Within r²SCAN, O5 Si1 Y2 (Pnma, orthorhombic) is found to have an rms displacement u_rms of O along [100] at T = 298 K of 0.077 angstrom, a root-mean-square displacement of oxygen atoms along b at 298 K of 0.072 angstrom and a root-mean-square displacement of oxygen along the c axis at 298 K of 0.079 angstrom. Within GGA-PBEsol, Al1 Ga4 N2 P3 (R3m, rhombohedral) is found to have a lowest zone-centre optic mode frequency (negative when imaginary) of 59.40 cm⁻¹. Br6 Cs2 W1 (Fm-3m, cubic) was studied in r2SCAN+U+rVV10, where its electric field gradient V_zz at Cs equals 1.02 ×10²¹ V/m², its asymmetry parameter η of the Cs EFG tensor equals 0.00, its magnitude of e²qQ/h at the Cs site equals 0.085 MHz, its position of the highest-frequency peak in the cesium NQR spectrum equals 0.018 MHz, its electric field gradient V_zz at W equals 29.8 ×10²¹ V/m² and its asymmetry parameter η of the W EFG tensor equals 0.00. Within r2SCAN+D3(BJ), C2H6Cl2SO (P2_1, monoclinic) (under 2 GPa) is found to have a lattice parameter a of 5.382 angstrom, a cell length b of 6.728 angstrom, a cell length c of 7.586 angstrom, a ρ of 1.851 g/cm^3, a mean nearest-neighbour (NN) spacing of 1.339 angstrom and a smallest first-neighbour distance of hydrogen of 1.083 angstrom. A vacancy on the sulfur sublattice (V_S) in Ba2 S1 Se1 (R-3m, rhombohedral) was studied in r2SCAN+rVV10 with HSE06 band edges (remark: further charges may be stable), where its number of unpaired electrons in the +2 charge state equals 0.00, its number of unpaired electrons in the +1 charge state equals 1 and its number of unpaired electrons in the 0 charge state equals 0.00. Within r²SCAN, interstitial B in amorphous La2O3 (mean over sites) (remark: the same calculation in HSE06 failed its lab check; a learned potential made the glass) is found to have a (+2/+3) CTL above the VBM of 3.06 eV, a (+1/+2) CTL above the VBM of 3.13 eV and a (+1/+3) CTL above the VBM of 3.09 eV. A (1 1 0)-oriented surface of Ir3 Si1 (I4/mcm, tetragonal) (top layer a half-occupied layer of Ir, then Ir) was studied in r²SCAN, where its outward displacement of the outermost Ir atoms relative to the slab centre equals -0.33 angstrom. Within r2SCAN+rVV10, Hf1 Ni3 (R-3m, rhombohedral) is found to have a shear modulus of elasticity of 95 GPa and an E of 248 GPa. Electrons in the conduction band of Mg1 N4 Sr2 W1 (Pmmn, orthorhombic) was studied in HSE06 + spin-orbit coupling, where its maximum power factor per unit relaxation time (PF/τ) at room temperature equals 6.5 ×10¹⁰ W/(m K² s), its maximum power factor per unit relaxation time (PF/τ) at 600 K equals 16 ×10¹⁰ W/(m K² s) and its maximum power factor per unit relaxation time (PF/τ) at 900 K equals 25 ×10¹⁰ W/(m K² s). Within r²SCAN, Hf3 N6 Sc2 Ta1 (C2/m, monoclinic) is found to have a visible light transmittance of a 10 nm film of 62 %, a width of the photon-energy range with hyperbolic dispersion of 0.09 eV and an absorptive part ε_2 of the interband dielectric function averaged from 800 to 2500 nm of 48. Within r²SCAN, Hf2 N6 Na3 Np1 (C2/m, monoclinic) is found to have an electric field gradient V_zz at Hf of 19.3 ×10²¹ V/m², an asymmetry parameter η of the Hf EFG tensor of 0.00, a magnitude of e²qQ/h at the Hf site of 1574 MHz and a position of the highest-frequency peak in the hafnium NQR spectrum of 337 MHz. Within GGA-PBEsol, In3GaP2As2 (Amm2) (remark: doubtful: the gap is so narrow that the bands may be crossed or inverted) is found to have a calculated energy gap of 0.0 eV. As3 Ga2 Ge1 In2 P1 Si1 (Cm, monoclinic) was studied in r2SCAN+rVV10, where its ρ equals 5.08 g/cm^3, its decomposition energy ΔE_d (compound minus competing phases) equals 61 meV per atom and its cohesive energy per atom equals 3.57 eV per atom. Au1 Sn2 (Pnnm, orthorhombic) (+4.5% (010) biaxial strain) was studied in PET-OMat-S (machine-learned potential) (remark: doubtful: it relaxed to a cell whose proportions differ from the given one's by over 8%), where its volume equals 27 A^3/atom. In the lab, unstrained Au1 Sn2 (Pbca) shows a volume of 23.88 Å³/atom (diffraction). Within r²SCAN, B8 Co3 Fe5 (Cm, monoclinic) (remark: doubtful) is found to have a spin polarisation near the Fermi level of -29.94 % and a maximum spin magnetic moment on a single atom of 2.081 μ_B. hexagonal Ru (0001) on a cubic Tl2PtCl6 (111) substrate was studied in r2SCAN+rVV10 with HSE06 band edges (remark: this method failed a lab check: a barrier's change between two metals on one substrate), where its n-SBH equals 0.25 eV and its p-SBH equals 2.31 eV. Pb2 S4 Se1 Sn4 Te1 (Cm, monoclinic) (superlattice, 1/1 stacking) was studied in PET-MAD-S 1.6 (machine-learned potential), where its ω_max(Γ) of the simulation cell equals 228.7 cm⁻¹. Within GFN1-xTB (tight binding), Si7 Sn3 (Imm2, orthorhombic) is found to have a volume of 25 A^3/atom. Within r²SCAN, HfTiPd6 (P4/mmm) is found to have a volume of 15 A^3/atom. Mg3Zn12GeF32 (C2) was studied in HSE, where its calculated E_gap with SO coupling equals 4.72 eV. Within r²SCAN, As1 Dy1 Se1 (Pnma, orthorhombic) is found to have a real part of the dielectric constant at a wavelength of 633 nm of 4.4 and an ε_2 at 633 nm of 17. Within HSE, Ca2YS3 (P-3m1) is found to have a volume of 22 A^3/atom. Within r²SCAN, Cu3 O16 P4 Ti1 (Pm, monoclinic) is found to have a K/μ of 1.61, a compressional wave velocity of 4.86 km/s, a S-wave velocity V_S of 2.84 km/s, a mean sound speed of 3.15 km/s, a θ_D of 406 K and a lower limit of lattice thermal conductivity of 1.1 W/(m K). Mo5 Ta1 W2 (I4/mmm, tetragonal) was studied in GGA-PBEsol, where its lowest zone-centre optic mode frequency (negative when imaginary) equals 133.4 cm⁻¹, its phonon-limited basal-plane resistivity at room temperature equals 4.434 micro-ohm cm, its phonon-limited resistivity along the c axis at room temperature equals 4.402 micro-ohm cm, its electron-phonon coupling constant λ equals 0.270 and its electron MFP at room temperature equals 18.63 nm. Within r²SCAN, interstitial Ag in BaInF5 (P21/c) is found to have a total magnetic moment of the cell with one extra Ag atom relative to the pristine cell of 0.00 μ_B. Within r²SCAN, HfMn5 (F-43m) is found to have a maximum integrated spin magnetization within an atomic sphere of 3.87 μ_B. Within PET-MAD-S 1.6 (machine-learned potential), Ge4 La6 Pd3 Pt1 (C2, monoclinic) is found to have an isotropic shear modulus μ (Hill approximation) of 23.32 GPa, an isotropic Young's modulus in the Voigt–Reuss–Hill (VRH) scheme of 61.84 GPa, an ω_max(Γ) of the simulation cell of 203.9 cm⁻¹, an enthalpy of mixing ΔH_mix from the Immm end members La3Pd2Ge2 and La3Pt2Ge2 of 0.288 meV per atom, a Poisson's ratio from the Hill-averaged bulk and shear moduli of 0.326 and a polycrystalline longitudinal sound velocity of 3.433 km/s. Al1 Co1 Nb1 Ru1 (F-43m, cubic) was studied in r²SCAN, where its optical absorption per unit volume of a small spherical particle in water between 400 and 700 nm equals 6.0 μm²/μm³ and its optical absorption per unit volume of a small spherical particle in water between 700 and 1350 nm equals 3.3 μm²/μm³. Within HSE06+D3, Bi2 O1 S2 (P4/nmm, tetragonal) (-1.5% (110) biaxial strain) is found to have a lowest zone-centre optic mode frequency (negative when imaginary) of 26.73 cm⁻¹. Within r²SCAN, ceria (CeO2) (Fm-3m) is found to have a formation energy per atom of -3.7 eV per atom. Experiment gives it a formation enthalpy of -1088.7 kJ/mol (298 K). Within GGA-PBEsol, a neutral vacancy on the aluminum sublattice (V_Al) (site 3 of 3) in Al5 Co2 Ni3 (P4/mmm, tetragonal) (40 atoms per supercell) is found to have an electronic density of states near the Fermi level (within about 0.4 eV) of 0.512 states/eV per atom. Within r²SCAN, BaIr12B6 (R-3m) is found to have an unscreened plasma frequency of 2.82 eV, an rms band velocity at the Fermi level of 2.43 ×10⁵ m/s, a product of resistivity and mean free path of 16.6 ×10⁻¹⁶ Ω m², a min. plasma freq. of 2.67 eV, a largest principal plasma frequency of 3.10 eV and a ρλ product along the best axis of 16.2 ×10⁻¹⁶ Ω m².